First-principles data

Li2 Pt1 Sb1 in F-43m by DFT (PBEsol) → volume 15.5 Å³/atom
GaAlP2 in R3m by r²SCAN with spin–orbit coupling → undoped conductivity over relaxation time (a, 900 K) 0.00014 ×10¹⁸ per Ω m s, undoped conductivity over relaxation time (c, 900 K) 0.00016 ×10¹⁸ per Ω m s
B2 Ba1 Ir2 in I4/mmm by r2SCAN meta-GGA → resistivity rise at 300 K 0.42 % per K, resistivity at 77 K 3.3 μΩ cm, resistivity of 8nm wire along best of three axes at 300 K 43 μΩ cm, current weighted mean free path at 300 K 11 nm, Drude lifetime at 300 K 17 fs, electronic thermal conductivity by Wiedemann Franz at 300 K 26 W/(m K)
hexagonal perovskite Ba5Ta4O15 by r2SCAN meta-GGA → gap slope with pressure -9.2 meV/GPa, calculated gap slope with log volume 1.16 eV, calculated least direct gap slope with log volume 1.34 eV, hydrostatic bulk modulus 126 GPa
Ba3 Bi6 In2 Sn1 in P-3m1 by r²SCAN+rVV10 → mean Bader charge (Ba) 1.27 e, mean Bader charge (In) 0.01 e, mean Bader charge (Sn) 0.11 e, mean Bader charge (Bi) -0.66 e
Ba2Mg5Zn12 in R-3m by r2SCAN meta-GGA → interband ε2 (3 eV) 11, interband ε2 (5 eV) 3.0
O13 P4 Y2 in C222_1, V_{O}^0 defect, Wyckoff position 4b (0, 0.41, 0.25), in the O-rich limit by r2SCAN meta-GGA → unrelaxed formation energy 5.42 eV, change of net moment 0.0 μB
O6 Rh2 Sr1 in P-31m by SCAN (remark: doubtful: the average over energy may be far from the value at the Fermi level itself, and can even change the other way) → density of states within about 0.2 eV of the Fermi level 0.481 states/eV per atom
CaB5O8(OH)·H2O in P2_1/c, Cl_{O} defect, 4e site at (0.47, 0.59, 0.74), most favorable growth conditions for the defect by r²SCAN+rVV10 with HSE06 band edges → formation energy with Fermi level in mid gap 2.46 eV
Ca1 Ge2 Te3 in Immm by DFT (PBEsol) → volume 27.8 Å³/atom
amorphous As37Se46Te17 by r²SCAN+rVV10 (remark: a learned potential made the glass) → mean Born charge (As) 1.69 e, mean Born charge (Se) -1.29 e, mean Born charge (Te) -0.17 e
hematophanite (Pb4Fe3O8Cl), P = 12 GPa by DFT (PBEsol) → volume 12.7 Å³/atom; vs experimental value: Pb4Fe3O8Cl (P4mm) at ambient pressure: volume 14.70 Å³/atom (diffraction)
Ca3 Ga2 N4 in C2/c by r2SCAN meta-GGA → highest phonon frequency 707 cm-1, highest longitudinal phonon frequency at gamma 707 cm-1, mean phonon frequency 323 cm-1, Debye temperature of the mean phonon frequency 620 K, widest phonon gap 0 cm-1, zero point energy 60.1 meV/atom
cinnabar-type CdTe in P3_121, under uniaxial strain of +1% in the [1-100] direction, other dimensions fixed by DD-RSH-CAM → calculated smallest direct gap 0.980 eV; vs experimental value: unstrained CdTe (F-43m): band gap 1.47 eV (direct)
Al1 Cr1 O8 Pt2 in Immm by r2SCAN meta-GGA → colour CIELAB (L*) 54, colour CIELAB (a*) -1, colour CIELAB (b*) -4, colour CIELAB (C*) 4
O4 Sc1 Ta1 in Pnc2, Ta_{i} defect by HSE06 hybrid DFT → transition level above valence band (+2/+1) 4.25 eV, transition level below conduction band (+2/+1) 0.99 eV, transition level above valence band (+1/0) 4.37 eV, transition level below conduction band (+1/0) 0.87 eV, transition level above valence band (0/-1) 4.77 eV, transition level below conduction band (0/-1) 0.47 eV
Ag1 La2 Pd9 in P4/mmm by r2SCAN meta-GGA → plasma frequency 3.42 eV, rms Fermi velocity 3.37 ×10⁵ m/s, resistivity times mean free path 18.8 ×10⁻¹⁶ Ω m², lowest plasma frequency 2.94 eV, highest plasma frequency 3.64 eV, resistivity times mean free path along best axis 17.3 ×10⁻¹⁶ Ω m²
O9 Ta3 Y1 in P1 by HSE06 hybrid DFT → calculated least direct gap 4.54 eV, calculated band gap with spin-orbit coupling 4.47 eV, calculated least direct gap with spin-orbit coupling 4.47 eV
Co1 Rh2 Sb1 in I4/mmm, (100) face, slab thickness = 7.9 Å by r2SCAN meta-GGA → net moment 0.60 μB/atom
Ba3 O9 V1 Zr2 in C2/m by r²SCAN+U shifted to the HSE06 gap → refractive index at 589 nm (at 36° from c) 2.14, refractive index at 589 nm (along b) 2.14, refractive index at 589 nm (at 37° from a) 2.20
Ag1 C2 V5 in Immm by HSE06 hybrid DFT → density of states within about 0.2 eV of the Fermi level 0.334 states/eV per atom
Ge2 Hf1 Zr1 in R-3m, V_{Ge}^0 defect, 52-atom host supercell by optB88-vdW → density of states within about 0.4 eV of the Fermi level 0.292 states/eV per atom
Cu2CdTiS4 in I-42m, -1.5% uniaxial strain along [100] by DFT (PBEsol) (remark: without LO-TO splitting) → top optical phonon 414 cm-1
Se1 V1 in P6_3/mmc, Vac_{Se}^0 defect, selenium-rich environment by r2SCAN meta-GGA → unrelaxed formation energy 4.46 eV, change of net moment 0.0 μB